{"compound": "CaLa3Ti4O12", "space_group": "Pm", "method": "r2SCAN+U", "magnetization M [Bohr magnetons per atom]": 0.0}
{"compound": "CuPtO2", "space_group": "Pmmm", "method": "r²SCAN", "magnetization M [Bohr magnetons per atom]": 0.0}
{"compound": "Ba2CaPd9", "space_group": "R-3m", "method": "r²SCAN", "magnetization M [Bohr magnetons per atom]": 0.0}
{"compound": "YWO4", "space_group": "C2", "method": "r2SCAN+U", "magnetization M [Bohr magnetons per atom]": 0.0}
{"compound": "Co3Ni5", "space_group": "P2/m", "method": "PBEsol", "magnetization M [Bohr magnetons per atom]": 1.0}
{"compound": "Ti6CCl12", "space_group": "P1", "method": "r2SCAN+U", "magnetization M [Bohr magnetons per atom]": 0.0}
{"compound": "Fe2NiAl", "space_group": "F-43m", "method": "r²SCAN", "magnetization M [Bohr magnetons per atom]": 1.3, "observed": "saturation moment per atom = 1.115 μB (inverse Heusler, Hg2CuTi type, SQUID magnetometry)"}
{"compound": "ScTiMn2", "space_group": "P4/mmm", "method": "r²SCAN", "remark": "doubtful", "magnetization M [Bohr magnetons per atom]": 1.2}
{"compound": "MoOF", "space_group": "C2/m", "method": "r2SCAN+U+rVV10", "magnetization M [Bohr magnetons per atom]": 0.0}
{"compound": "bcc Fe", "space_group": "Im-3m", "method": "r²SCAN", "magnetization M [Bohr magnetons per atom]": 2.6, "observed": "saturation moment per atom = 2.216 μB (near 0 K)"}
{"compound": "Mn3IrCu3Te", "space_group": "C2/m", "method": "r²SCAN", "magnetization M [Bohr magnetons per atom]": 0.0}
{"compound": "Tl2CaFeCl6", "space_group": "P21/c", "method": "r2SCAN+U+rVV10", "magnetization M [Bohr magnetons per atom]": 0.0}
{"compound": "HgCrO4", "space_group": "Cmcm", "method": "HSE06+D3", "magnetization M [Bohr magnetons per atom]": 0.0}
{"compound": "TlRuCl6", "space_group": "C2/c", "method": "r2SCAN+rVV10", "magnetization M [Bohr magnetons per atom]": 0.0}
{"compound": "La3Se4", "space_group": "I-43d", "method": "rVV10", "magnetization M [Bohr magnetons per atom]": 0.0}
{"compound": "Rh4Zn3As", "space_group": "P4/mmm", "method": "r2SCAN+rVV10", "magnetization M [Bohr magnetons per atom]": 0.0}
{"compound": "Li2Zn6FeGaO8(CO3)2", "space_group": "Pc", "method": "r2SCAN+U", "magnetization M [Bohr magnetons per atom]": 0.0}
{"compound": "K2TeS2", "space_group": "Cmc21", "method": "r2SCAN+rVV10", "magnetization M [Bohr magnetons per atom]": 0.0}
{"compound": "CoPtAl6", "space_group": "R3m", "system": "at the lattice parameters of CoNiAl6", "method": "PBEsol", "magnetization M [Bohr magnetons per atom]": 0.1}
{"compound": "ScTiNbB6", "space_group": "P63/mmc", "method": "r²SCAN", "magnetization M [Bohr magnetons per atom]": 0.0}
{"compound": "CrAu8Ga2", "space_group": "C2/m", "method": "r²SCAN", "magnetization M [Bohr magnetons per atom]": 0.4}
{"compound": "CuZnPdO4", "space_group": "Imma", "method": "r2SCAN+U", "magnetization M [Bohr magnetons per atom]": 0.0}
{"compound": "ZrCo2P2", "space_group": "I4/mmm", "method": "LDA", "magnetization M [Bohr magnetons per atom]": 0.1}
{"compound": "Lu2FeS4", "space_group": "Fd-3m", "method": "r²SCAN", "magnetization M [Bohr magnetons per atom]": 0.0}
{"compound": "Hf9Mo4Ni", "space_group": "P63/mmc", "method": "r²SCAN", "magnetization M [Bohr magnetons per atom]": 0.0}
{"compound": "hexagonal gadolinia", "method": "PBEsol+D3(BJ)+U", "magnetization M [Bohr magnetons per atom]": 2.8}
{"compound": "Na3USn2Te6", "space_group": "C2/m", "method": "r2SCAN+rVV10", "magnetization M [Bohr magnetons per atom]": 0.0}
{"compound": "ZnPt4Ni2Pd2", "space_group": "Imm2", "method": "r2SCAN+rVV10", "magnetization M [Bohr magnetons per atom]": 0.3}
{"compound": "TiNb3PS5", "space_group": "P21", "method": "r²SCAN", "magnetization M [Bohr magnetons per atom]": 0.0}
{"compound": "MnCo6Al5", "space_group": "Cmmm", "method": "r²SCAN", "magnetization M [Bohr magnetons per atom]": 0.0}
{"compound": "AsIO5", "space_group": "C2/c", "method": "HSE06", "magnetization M [Bohr magnetons per atom]": 0.0}
{"compound": "Ti6AgIn5", "space_group": "Cmmm", "method": "r²SCAN", "magnetization M [Bohr magnetons per atom]": 0.0}